First-principles data

According to hybrid DFT (HSE06), rock-salt PbTe in Fm-3m has a calculated minimum direct band gap of 1.15 eV, a calculated electronic band gap Eg with SOC included of 0.19 eV and a calculated Eg^dir (with SOC) of 0.19 eV. When PbTe (Fm-3m) is measured, the smallest direct gap is 0.32 eV (rocksalt, 300 K, direct) and the band gap is 0.29 eV (bulk).
According to r2SCAN, for the best-conducting or the mean polarisation, ZnSc₈Hf₆N₁₅ in C2/m has a lowest plasmon energy for the most conductive or the average polarisation of 2.05 eV.
According to DFT (r2SCAN), Ac₂Mg₆Si₃ in P6̄2m has a real part ε1 of the complex permittivity for 633 nm light of 11 and an imaginary part of the relative permittivity at 633 nm of 36.
At the PET-OMat-S (machine-learned potential) level, CdCN₂ (cadmium carbodiimide) in R3̄m shows a cell volume per atom of 13.7 Å³/atom. Measurements on it find a volume of 13.10 Å³/atom (diffraction).
At the r2SCAN with HSE06 band edges level, Sn on Dy's site in Dy2O3 in Ia-3 (site 8a at 0 0 0, in the growth that favours it most) shows a defect formation energy of the +1 charge state for EF at the valence band edge of -2.59 eV, a defect formation energy of the 0 charge state for EF at the valence band edge of 1.76 eV and a defect formation energy of the -1 charge state for EF at the valence band edge of 5.30 eV.
At the DFT (PBEsol) level, HfPdRuGa in F-43m shows a cell volume per atom of 15.4 Å³/atom.
At the r2SCAN with HSE06 band edges level, largely disordered TiTl on amorphous Al2O3 with 4.5 O/nm² between them (remark: a learned potential made the glass; doubtful) shows a p-type barrier height of 4.286 eV.
At the r2SCAN+rVV10 level, Cs₂Mg₃SnAs₄ in Cm shows an energy above the convex hull of 3 meV atom⁻¹, an energy of cohesion of 2.97 eV/atom, a density of 4.23 g/cm^3 and a ΔHf (incl. SOC) of -0.697 eV/atom.
At the DFT (r2SCAN) level, In5Ge in Cmmm shows a Bader volume averaged over In sites of 25.7 Å³ and a Bader volume averaged over Ge sites of 24.5 Å³.
At the hybrid DFT (HSE06) level, the (311̄) facet of La₂Ti₃O₉ in C2/m (Ti₃O₆-terminated, with La₂O₃ beneath, from the bulk band edges) shows a surface EA of 3.70 eV.
According to hybrid DFT (HSE06), RbScTi₂O₆ in C2/c has a calculated minimum direct band gap of 4.93 eV and a calculated electronic band gap Eg with SOC included of 4.89 eV.
According to PET-OMat-S (machine-learned potential), NiGa₂Se₄ in I4̄ has a formation energy per atom of -0.41 eV/atom.
At the r2SCAN+U+rVV10 level, NbMoF₈ in Cmmm shows a bulk elastic modulus of 67 GPa.
According to DFT (r2SCAN), Sc₃In₂ in R3̄m has a Sc 3d orbital occupancy per atom of 1.8, a DOS-weighted average of E − EF over occupied Sc 3d states of -1.31 eV, an In 5s orbital occupancy per atom of 1.2, a DOS-weighted average of E − EF over occupied In 5s states of -5.87 eV, an In 5p orbital occupancy per atom of 2.6 and a DOS-weighted average of E − EF over occupied In 5p states of -2.26 eV.
At the DFT (r2SCAN) level, Na₂Pd₂USe₄ in C2/m shows a DOS-weighted average of E − EF over occupied Se 4p states of -3.29 eV.
At the r2SCAN+U and HSE06 level, PbVO3 in P4mm shows a high-frequency dielectric constant of 5.15, an ionic dielectric constant of 10.6, an optical index n of 2.27, a refractive index anisotropy (Δn) of 0.028, a R (below Eg) of 0.151 and an electronic contribution to the polarizability of 9.50 Å³ per formula unit.
According to MACE-MPA-0 (machine-learned potential), BaIrPdO₆ in P312 (-1.6% biaxial strain in the (0001) plane) has a lowest Γ-point phonon frequency excluding acoustic modes (imaginary reported as negative) of 82.72 cm^-1.
At the DFT (r2SCAN) level, Li₃CeS₃ in R3̄ shows an onset of opposite-spin states below the top of the valence band of 2.08 eV and a width of the fully spin-polarized energy window above the CBM of 0.52 eV.
According to DFT (r2SCAN), La2OS2 in Pnma has a zz component of the O electric-field-gradient tensor in its principal axis system of 0.29 ×10²¹ V/m², an O-site field-gradient asymmetry parameter of 0.87, a modulus of the oxygen nuclear quadrupole coupling e²Qq/h of 0.178 MHz and a highest pure quadrupole resonance frequency of oxygen of 0.048 MHz.
According to DFT (r2SCAN), Li3Pd4Ge in I4/mmm has a N_4d(EF) of Pd in states/(eV·Pd atom) of 0.22, a N_4s(EF) of Ge in states/(eV·Ge atom) of 0.056 and a N_4p(EF) of Ge in states/(eV·Ge atom) of 0.54.
At the r2SCAN+rVV10 level, CsYZnSe₃ in Cmcm (at 600 K) shows a lattice thermal conductivity κL in the a direction of 1.3 W/(m·K), a LTC along the b-axis of 0.42 W/(m·K) and a lattice thermal conductivity κl in the c direction of 0.81 W/(m·K).
At the r2SCAN+rVV10 with HSE06 band edges level, the orthorhombic HfSi (110)/cubic NaCl (100) interface (remark: this method failed a lab check: a barrier's change between two metals on one substrate) shows an n-type barrier height of 2.02 eV and a p-type barrier height of 4.67 eV.
According to r2SCAN+rVV10, SnHPO₃ (stannous phosphite) in Cc has a zz component of the Sn electric-field-gradient tensor in its principal axis system of -24.6 ×10²¹ V/m², a Sn-site field-gradient asymmetry parameter of 0.21, a zz component of the H electric-field-gradient tensor in its principal axis system of 1.69 ×10²¹ V/m², a H-site field-gradient asymmetry parameter of 0.01, a modulus of the hydrogen nuclear quadrupole coupling e²Qq/h of 0.117 MHz and a highest pure quadrupole resonance frequency of hydrogen of 0.088 MHz.
According to DFT (r2SCAN), Ba₃Al₂Ir₂O₁₂ in Pn3̄m has a formation energy per atom of -2.12 eV/atom.
According to DFT (PBEsol), a neutral Pt-on-Al antisite in Zr3PtCu2Al3 in P31m (27-atom cell, from the pure elements) has an energy of formation of 0.08 eV.
According to DFT (r2SCAN), SrCaSi in Pnma (at 600 K) has a frequency below which phonons contribute 50% of κL of 46 cm^-1 and a frequency below which phonons contribute 90% of κL of 164 cm^-1.
According to EAM (force field), CoAl (cobalt monoaluminide) in Pmmn (remark: doubtful: it relaxed to a cell whose proportions differ from the given one's by over 8%) has a lowest Γ-point phonon frequency excluding acoustic modes (imaginary reported as negative) of 122.0 cm^-1.
According to r2SCAN+rVV10 with HSE06 band edges, 1L antimonene in contact with graphite (remark: this method failed a lab check: a barrier's change between two contacts, against spectra) has an n-type barrier height of 1.20 eV and a p-type barrier height of 0.272 eV.
According to r2SCAN + spin-orbit coupling, positive charge carriers (holes) in gamma-Sr₂GeSe₄ has a S (300 K, doping 1e+18 cm⁻³) of 593 μV/K, a S (300 K, doping 1e+19 cm⁻³) of 398 μV/K, a S (300 K, doping 1e+20 cm⁻³) of 221 μV/K and a S (300 K, doping 1e+21 cm⁻³) of 76 μV/K.
At the PBEsol+DMFT level, Fe₆Al₂GaB₆ in C2/m shows a largest persistent d-electron local moment in the paramagnet of 0.691 μ_B, a largest instantaneous d-shell magnetic moment of 1.780 μ_B and a mass enhancement factor of 2.116.
At the DFT (r2SCAN) level, CaCu₄Cd in F4̄3m (on the lattice of CaCu4In) shows a lowest Γ-point phonon frequency excluding acoustic modes (imaginary reported as negative) of 97.23 cm^-1.
According to DFT (r2SCAN), Ti₅VFe₆ in Immm (remark: doubtful: it includes the strain energy of another functional's geometry) has a formation energy per atom of -0.18 eV/atom.